Simulation summary

monoclinic Cd3Te2Se [Cc, no. 9], F atom occupying a Te lattice site (F_Te), Wyck. 4a, frac. coords. 0.38 0.25 0.64, most defect-favoring growth limit; r2SCAN+rVV10 with HSE06 band edges; defect formation energy with E_F halfway between the VBM and CBM: 1.12 eV
scheelite-type KOsO4; DFT-r2SCAN; electron density-of-states effective mass: 7.6 m_e; 300 K effective density of conduction-band states N_C: 5.3e+20 per cm³; energy difference from the first conduction band to the next with the same spin: 0.26 eV; effective mass of holes: 21 m_e; density of states effective mass of holes: 29 m_e; effective density of states in the valence band at 300 K: 4e+21 per cm³
rhombohedral Sc4Pd2AuZn [R-3m, no. 166]; DFT-r2SCAN; unscreened free-electron (Drude) plasma energy: 5.15 eV; smallest principal value of unscreened ħω_p: 4.74 eV; energy of the lowest plasmon mode: 12.19 eV; negative of the ratio of the real to the imaginary part of the permittivity at 633 nm: 0.57; absorptance averaged over the solar spectrum in the opaque limit: 40 %; T_lum (film thickness 10 nm): 57 %
tetragonal Ir5Zn2GaB2 [P4/mbm, no. 127]; DFT-r2SCAN; unscreened free-electron (Drude) plasma energy: 4.60 eV; smallest principal value of unscreened ħω_p: 3.74 eV; energy of the lowest plasmon mode: 22.22 eV; absorptance averaged over the solar spectrum in the opaque limit: 46 %; T_lum (film thickness 10 nm): 31 %; width of the photon-energy range with hyperbolic dispersion: 0.00 eV
monoclinic Mn2NbSe6 [C2/m, no. 12]; r2SCAN with spin–orbit coupling; Nb orbital moment for magnetization along [−0.60 0 1]: -0.010 Bohr magnetons; Nb orbital moment for magnetization along the b axis: -0.015 Bohr magnetons
cubic HgTe [F-43m, no. 216], under 4 GPa pressure; DFT-PBEsol (remark: without LO-TO splitting); highest Γ-point phonon frequency: 130 1/cm [lab value: HgTe (zinc blende, F-43m): highest zone-centre phonon = 116 cm⁻¹ (film, 1.5 K, resonant Raman scattering)]
CsSbO2 [C2/c]; DFT-r2SCAN; hole band mass in a direction inclined at 2° to [001]: 1.3 m_e; hole eff. mass (b direction): 17 m_e; m* of holes at 2° from the normal to (100): 20 m_e
Ba4AuSb2 [R-3m]; r2SCAN+rVV10; formation energy per atom: -1.1 eV/atom
MgNi2Ga [P4/mmm], on the lattice of MgPd2Ga; DFT-HSE06; net spin moment: 0.2 μ_B/atom
K3ScH2F4 [C2/m]; vdW-DF-C09 (remark: doubtful: it includes the strain energy of another functional's geometry); formation energy per atom: -2.5 eV/atom
trigonal Ti2ZrSe5Te [P3m1, no. 156]; r2SCAN+rVV10; lattice parameter a: 3.675 angstrom; lattice parameter c: 18.66 angstrom; theoretical density: 5.399 g/cm³; mean distance to the closest neighbouring atom: 2.624 angstrom; distance from selenium to the closest atom in its first coordination shell: 2.535 angstrom; distance from Se to its farthest first-shell neighbor: 2.673 angstrom
γ-Ca2SiO4, neutral Ca vacancy (V_Ca), 4a site (0, 0, 0), Ca-rich conditions; DFT-r2SCAN; E_form: 10.0 eV
M'-YTaO4 [P2/c]; DFT-r2SCAN; √⟨u_a²⟩ of Y at 298 K: 0.062 angstrom; root-mean-square displacement of yttrium atoms along b at 298 K: 0.065 angstrom; root mean square atomic displacement (Y, ∥ c, 298 K): 0.062 angstrom; √⟨u_a²⟩ of Ta at 298 K: 0.056 angstrom; root-mean-square displacement of tantalum atoms along b at 298 K: 0.059 angstrom; root mean square atomic displacement (Ta, ∥ c, 298 K): 0.052 angstrom
orthorhombic TiTa2W [Immm, no. 71]; EAM (force field); maximum zone-centre vibrational frequency of the computational cell: 259.2 1/cm
MnNH [P4/nmm]; r2SCAN+rVV10; formation energy per atom: -0.4 eV/atom
rhombohedral CuMgF6 [R-3, no. 148]; DFT-r2SCAN; ∂E_g/∂p: 3.6 meV/GPa; theoretical slope of E_g versus the natural logarithm of volume: -0.13 eV; theoretical direct band gap deformation potential ∂E_g,dir/∂ln V: -0.08 eV; volume scaling exponent of the magnetic moment: 0.22; bulk modulus B: 37.8 GPa
tetragonal Ag2RhCu [P4mm, no. 99]; WC; net spin moment: 0.1 μ_B/atom
orthorhombic CaPtIn [Pnma, no. 62], (100)-oriented surface, outermost layer Ca, subsurface In; DFT-r2SCAN; direction-averaged surface stress (tensile positive): 1.1 N/m
Fe3W(PO4)6 [R3]; r2SCAN+U; K_0: 43 GPa
monolayer AlOCl stacked on monolayer GaS; r2SCAN+rVV10 with HSE06 band edges; CBO (AlOCl relative to GaS): 2.11 eV
triclinic K3Cu2HP4O14 [P-1, no. 2]; DFT-r2SCAN; distance to the convex hull: 0.0 meV/atom; E_coh: 4.86 eV/atom; theoretical density: 3.05 g/cm³
hexagonal Ca3Ni8In4 [P63mc, no. 186]; DFT-r2SCAN; imaginary part of the dielectric constant due to interband transitions at 3 eV: 9.3; imaginary part of the dielectric constant due to interband transitions at 5 eV: 4.7
tetragonal Hf4Cr4Si7 [I4/mmm, no. 139]; DFT-r2SCAN; mean atomic volume: 15 Å3/atom
monoclinic Cu2ZnSiS4 [Pc, no. 7], (010)-oriented surface; the study of adsorption in HSE06 (starting from r2SCAN's structures); ΔE_O* (HSE06): 2.00 eV; ΔE_S* (HSE06): 1.06 eV; difference in adsorption energies (O minus S) at the HSE06 level: 0.94 eV
PtOF2, Se atom occupying a F lattice site (Se_F) (2-fold site) in a sheet, substitution level 1/16; DFT (LDA) (remark: doubtful); WF: 7.3 eV
MgNi2Pd9Te2 [P4/mmm]; DFT-PBEsol; shear modulus G: 46 GPa; modulus of elasticity in tension: 126 GPa
monoclinic BaCuRuO5 [C2/c, no. 15]; r2SCAN+U; N(E_F): 0.32 per eV per atom
monoclinic Na2NpSe3 [C2/m, no. 12]; r2SCAN+rVV10; hole eff. mass (b direction): 9.1 m_e; effective mass of holes at an angle of 6° to [10−1]: 11 m_e; effective mass of holes at an angle of 6° to [101]: 15 m_e
Na3CrGe12Te16 [R3m]; DFT-r2SCAN; theoretical density: 5.52 g/cm³; energy relative to competing phases: 61 meV/atom; E_coh: 3.01 eV/atom; density of states at the Fermi energy: 0.20 per eV per atom
tetragonal ThRhSi3 [I4mm, no. 107]; DFT-r2SCAN; plasma frequency ω_p: 4.0 eV; rms Fermi velocity √⟨v_F²⟩: 0.58 ×10⁶ m/s; sum of the spin-up and spin-down DOS at the Fermi energy: 0.32 per eV per atom; dimensionless electron–phonon coupling (EPC) strength λ: 0.44; electron–phonon transport coupling constant λ_tr: 0.45; λ_tr-weighted median phonon energy: 17 meV
trigonal Na3AmBi2 [P-3m1, no. 164]; r2SCAN+rVV10; formation energy per atom: -0.6 eV/atom
BaVTe3 [Cmc21]; r2SCAN+rVV10; magnitude of the spin contribution to the vanadium magnetic moment in the presence of SOC: 1.78 Bohr magnetons; magnitude of the spin contribution to the tellurium magnetic moment in the presence of SOC: 0.16 Bohr magnetons; total spin magnetization with SOC: 1.19 μB per formula unit